First-principles data

We ran GGA-PBEsol on WC-type vanadium nitride (VN) in No. 187 and found that its frequency of the lowest Γ-point optical mode (negative values denote imaginary frequencies) is 578.5 cm⁻¹, its average linear CTE at 300 K is 4.451 10⁻⁶/K, its linear thermal expansivity normal to the c-axis at 300 K is 4.887 10⁻⁶/K, its linear thermal expansivity along c at 300 K is 3.581 10⁻⁶/K, its overall Grueneisen parameter (T = 300 K) is 1.486 and its C_P(T = 300 K) is 32.74 J/(mol K). In experiments on VN (B1, Fm-3m), the linear thermal expansion coefficient is 9.2 10⁻⁶/K. In experiments on VN (Fm-3m), the linear thermal expansion coefficient is 9.2 10⁻⁶/K (293 to 1373 K) and the heat capacity is 38 J/(mol K) (298.16 K, low-temperature calorimetry). In experiments on VN (fcc, Fm-3m), the linear thermal expansion coefficient is 8.1 10⁻⁶/K. We ran a learned potential, harmonic, on a structure that the potential relaxed and DFT didn't on C4FeSc3 in No. 71 and found that its upper edge divided by lower edge of the lowest-frequency gap in the phonon spectrum computed with a machine-learning force field (1 without a gap) is 1.16, its ZPE (MLIP) is 79.6 meV/atom and its vibrational entropy at 298 K from a machine-learning potential is 116.8 J/(mol K). We ran r2SCAN, harmonic on TlCu3S2 in P63/mmc (element: Tl) and found that its r2SCAN ratio of the top to the bottom of the first phonon gap (1 if gapless) is 1.26, its DFT-r2SCAN zero point energy is 29.6 meV/atom, its vib. entropy (298 K, r2SCAN) is 255.6 J/(mol K), its centroid of the Tl-projected phonon DOS calculated with r2SCAN is 30 cm⁻¹, its average force constant of the Tl atoms from the r2SCAN meta-GGA is 12 N/m and its r2SCAN rms vibrational amplitude of Tl per Cartesian direction at 0 K is 0.0549 Å. In experiments on TlCu3S2 (C2/m), the standard entropy is 251.8 J/(mol K) (298 K, EMF). When BaO6Ra2Te in No. 148 is calculated with r2SCAN, harmonic, the r2SCAN ratio of the top to the bottom of the first phonon gap (1 if gapless) is 1.2, the DFT-r2SCAN zero point energy is 51.2 meV/atom and the vib. entropy (298 K, r2SCAN) is 294 J/(mol K). We ran GGA-PBEsol on In2PSb in No. 115 and found that its average linear CTE at 300 K is 5.166 10⁻⁶/K, its overall Grueneisen parameter (T = 300 K) is 0.619, its C_P(T = 300 K) is 94.36 J/(mol K) and its entropy at 298.15 K is 154.64 J/(mol K). We ran a learned potential, harmonic, on a structure that the potential relaxed and DFT didn't on Cs3RbCu3Cd5Sb15 in R3 (element: Cs) and found that its upper edge divided by lower edge of the lowest-frequency gap in the phonon spectrum computed with a machine-learning force field (1 without a gap) is 1, its ZPE (MLIP) is 19.7 meV/atom, its vibrational entropy at 298 K from a machine-learning potential is 1242 J/(mol K), its Cs-projected average phonon frequency ⟨ω⟩ (ML potential) is 45 cm⁻¹ and its one-dimensional root-mean-square displacement of cesium at 298 K (MLIP) is 0.184 Å. We ran GGA-PBEsol on A15 Mo3Si in Pm-3n and found that its frequency of the lowest Γ-point optical mode (negative values denote imaginary frequencies) is 145.5 cm⁻¹, its average linear CTE at 300 K is 5.712 10⁻⁶/K, its overall Grueneisen parameter (T = 300 K) is 1.769, its C_P(T = 300 K) is 91.44 J/(mol K) and its entropy at 298.15 K is 100.60 J/(mol K). As measured, it has a linear thermal expansion coefficient of 6.98 10⁻⁶/K (A15, 298 to 1273 K), a heat capacity of 22.23 cal/(mol K) (298 K) and a standard entropy of 25.37 cal/(mol K) (298 K). We ran GGA-PBEsol on CuAl3 in Pm-3m and found that its frequency of the lowest Γ-point optical mode (negative values denote imaginary frequencies) is 114.3 cm⁻¹, its average linear CTE at 300 K is 20.92 10⁻⁶/K, its overall Grueneisen parameter (T = 300 K) is 2.426, its C_P(T = 300 K) is 96.80 J/(mol K) and its entropy at 298.15 K is 124.48 J/(mol K). When rocksalt ytterbium arsenide (YbAs) is calculated with PBEsol, quasi-harmonic to first order, at constant pressure, with the electrons' part, if any, the C_p at 300 K (PBEsol) is 51.8 J/(mol K). We ran a learned potential, harmonic, on a structure that the potential relaxed and DFT didn't on palladium hydride (PdH) in No. 216 and found that its upper edge divided by lower edge of the lowest-frequency gap in the phonon spectrum computed with a machine-learning force field (1 without a gap) is 4.16, its ZPE (MLIP) is 102.5 meV/atom and its vibrational entropy at 298 K from a machine-learning potential is 42.0 J/(mol K). When GeNa2Se4Zn in No. 121 is calculated with PET-MAD, quasi-harmonic to first order, at constant pressure (on a structure that the potential relaxed and DFT didn't), the molar heat capacity C_p at 300 K using a machine-learning force field is 201.6 J/(mol K). When Ca4Rh6TlP6 in Im-3m is calculated with PBEsol, quasi-harmonic to first order, at constant pressure, with the electrons' part, if any, the C_p at 300 K (PBEsol) is 396 J/(mol K). When indium nitride (InN) in No. 216 is calculated with GGA-PBEsol, the average linear CTE at 300 K is 3.863 10⁻⁶/K, the overall Grueneisen parameter (T = 300 K) is 0.746, the C_P(T = 300 K) is 39.32 J/(mol K) and the entropy at 298.15 K is 45.86 J/(mol K). In the lab, InN (P63mc) shows a heat capacity of 38.64 J/(mol K) (297 K, differential scanning calorimetry). In the lab, InN (hexagonal, P63mc) shows a standard entropy of 43.5 J/(mol K) (298 K). In the lab, InN (wurtzite, P63mc) shows a linear thermal expansion coefficient of 3.8 10⁻⁶/K (298 K). When infinite-layer SrCuO2 in P4/mmm is calculated with PBEsol, harmonic, the S_vib (298 K, PBEsol) is 98.4 J/(mol K), the minimum phonon wavenumber over wave vectors that double the unit cell (DFT-PBEsol, negative when imaginary) is 91 cm⁻¹, the highest zone-centre vibrational frequency in PBEsol neglecting LO–TO splitting is 518 cm⁻¹, the PBEsol mean phonon frequency ⟨ω⟩ is 254 cm⁻¹, the ZPE (PBEsol) is 47.3 meV/atom and the ω_upper/ω_lower for the first phonon band gap (PBEsol, 1 if none) is 1. Measurements on SrCuO2 (Cmcm) find a highest zone-centre phonon of 580 cm⁻¹ (single crystal, polarized far-infrared reflectivity fit). We ran harmonic phonons (r2SCAN, with PBE+U's Born charges) on vanadium monoxide (VO) in No. 59 and found that its r2SCAN ratio of the top to the bottom of the first phonon gap (1 if gapless) is 1.14, its DFT-r2SCAN zero point energy is 64.2 meV/atom, its vib. entropy (298 K, r2SCAN) is 34.6 J/(mol K) and its harmonic vibrational heat capacity at 298 K calculated with r2SCAN is 39.2 J/(mol K). As measured, VO (Fm-3m) has a standard entropy of 39.1 J/(mol K) (298.15 K) and a heat capacity of 45.45 J/(mol K) (298 K). When anti-CdCl2-type Cs2O in R-3m (at 3 GPa) is calculated with PET-OMAD-S (machine-learned potential), the entropy at 298.15 K is 126.18 J/(mol K). In the lab, Cs2O (R-3m) at ambient pressure shows a standard entropy of 146.9 J/(mol K) (298.15 K, adiabatic calorimetry). We ran a learned potential, harmonic, on a structure that the potential relaxed and DFT didn't on lithium tetrafluoroborate (LiBF4) in No. 141 and found that its upper edge divided by lower edge of the lowest-frequency gap in the phonon spectrum computed with a machine-learning force field (1 without a gap) is 1.19, its ZPE (MLIP) is 80.3 meV/atom and its vibrational entropy at 298 K from a machine-learning potential is 127.8 J/(mol K). We ran PET-OMat, quasi-harmonic to first order, at constant pressure (on a structure that the potential relaxed and DFT didn't) on PaRe2 in No. 141 and found that its molar heat capacity C_p at 300 K using a machine-learning force field is 73.2 J/(mol K). When C2TiV in No. 123 is calculated with GGA-PBEsol, the entropy at 298.15 K is 53.28 J/(mol K). We ran a learned potential, harmonic, on a structure that the potential relaxed and DFT didn't on Ge19Rh30Sc6 in No. 174 (element: Sc) and found that its upper edge divided by lower edge of the lowest-frequency gap in the phonon spectrum computed with a machine-learning force field (1 without a gap) is 1, its ZPE (MLIP) is 33.4 meV/atom, its vibrational entropy at 298 K from a machine-learning potential is 1738 J/(mol K), its Sc-projected average phonon frequency ⟨ω⟩ (ML potential) is 132 cm⁻¹ and its one-dimensional root-mean-square displacement of scandium at 298 K (MLIP) is 0.110 Å. We ran PBEsol+DMFT at 600 K with a fixed double counting on LiS6V3 in No. 2 (double counting: fixed, kelvin: 600) and found that its minimum of the magnetic-ion character at the VBM and at the CBM (DMFT, 0 if gapless or if the gap is set by a wide band) is 0.0 % and its electronic heat capacity coefficient by DMFT is 47 mJ/(mol K²). We ran PET-OMAD-S (machine-learned potential) on Cu3Au-type InPt3 and found that its frequency of the lowest Γ-point optical mode (negative values denote imaginary frequencies) is 107.8 cm⁻¹, its average linear CTE at 300 K is 10.88 10⁻⁶/K, its overall Grueneisen parameter (T = 300 K) is 2.615, its C_P(T = 300 K) is 99.40 J/(mol K) and its entropy at 298.15 K is 165.08 J/(mol K). When VZn3 in No. 221 (at 8 GPa) is calculated with PET-OMAD-S (machine-learned potential), the frequency of the lowest Γ-point optical mode (negative values denote imaginary frequencies) is 175.8 cm⁻¹, the average linear CTE at 300 K is 11.64 10⁻⁶/K, the overall Grueneisen parameter (T = 300 K) is 1.952, the C_P(T = 300 K) is 94.00 J/(mol K) and the entropy at 298.15 K is 114.64 J/(mol K). When LaOOsP in No. 129 is calculated with PBEsol, quasi-harmonic to first order, at constant pressure, the C_p at 300 K (PBEsol) is 88.0 J/(mol K). We ran GGA-PBEsol on pyrite-type osmium diselenide (OsSe2) and found that its frequency of the lowest Γ-point optical mode (negative values denote imaginary frequencies) is 120.8 cm⁻¹, its average linear CTE at 300 K is 6.202 10⁻⁶/K, its overall Grueneisen parameter (T = 300 K) is 1.548, its C_P(T = 300 K) is 69.69 J/(mol K) and its entropy at 298.15 K is 84.48 J/(mol K). We ran GGA-PBEsol on CdTe2Zn in No. 156 and found that its frequency of the lowest Γ-point optical mode (negative values denote imaginary frequencies) is 30.87 cm⁻¹, its average linear CTE at 300 K is 6.471 10⁻⁶/K, its linear thermal expansivity normal to the c-axis at 300 K is 6.819 10⁻⁶/K, its linear thermal expansivity along c at 300 K is 5.774 10⁻⁶/K, its overall Grueneisen parameter (T = 300 K) is 0.665 and its C_P(T = 300 K) is 97.28 J/(mol K). When K2NaP in Cmcm (element: Na) is calculated with PBEsol, harmonic, the ω_upper/ω_lower for the first phonon band gap (PBEsol, 1 if none) is 1.12, the ZPE (PBEsol) is 22.0 meV/atom, the S_vib (298 K, PBEsol) is 170.0 J/(mol K), the Na-projected mean phonon frequency from PBEsol is 148 cm⁻¹, the PBEsol average force constant of sodium is 38 N/m and the PBEsol rms displacement of Na along one axis at 0 K is 0.0831 Å. We ran a learned potential, quasi-harmonic to first order, at constant pressure, on a structure that the potential relaxed and DFT didn't on As2Cu4P6Si in No. 2 and found that its molar heat capacity C_p at 300 K using a machine-learning force field is 286 J/(mol K). We ran PBEsol, harmonic on CuNiCr2O6 in R3 and found that its ω_upper/ω_lower for the first phonon band gap (PBEsol, 1 if none) is 1.03, its ZPE (PBEsol) is 65.1 meV/atom and its S_vib (298 K, PBEsol) is 180 J/(mol K). We ran PET-OMAD, anharmonic (SCPH), at 300 K, on a structure that the potential relaxed and DFT didn't on BaPdS2 in No. 63 (temperature: 300) and found that its equilibrium volume at 300 K (SCPH, MLIP) is 25.19 Å³ per atom and its vibrational entropy at 300 K from SCPH with a machine-learning potential is 142.4 J/(mol K). We ran GGA-PBEsol on matlockite-type BaClF in No. 129 and found that its frequency of the lowest Γ-point optical mode (negative values denote imaginary frequencies) is 80.22 cm⁻¹, its average linear CTE at 300 K is 21.87 10⁻⁶/K, its linear thermal expansivity normal to the c-axis at 300 K is 25.93 10⁻⁶/K, its linear thermal expansivity along c at 300 K is 13.74 10⁻⁶/K, its overall Grueneisen parameter (T = 300 K) is 1.816 and its C_P(T = 300 K) is 73.47 J/(mol K). We ran PET-MAD, harmonic (on a structure that the potential relaxed and DFT didn't) on Li6RbSe3 in No. 164 and found that its upper edge divided by lower edge of the lowest-frequency gap in the phonon spectrum computed with a machine-learning force field (1 without a gap) is 1.16, its ZPE (MLIP) is 41.7 meV/atom, its vibrational entropy at 298 K from a machine-learning potential is 298 J/(mol K) and its harmonic phonon heat capacity at 298 K calculated with a machine-learned potential is 222 J/(mol K).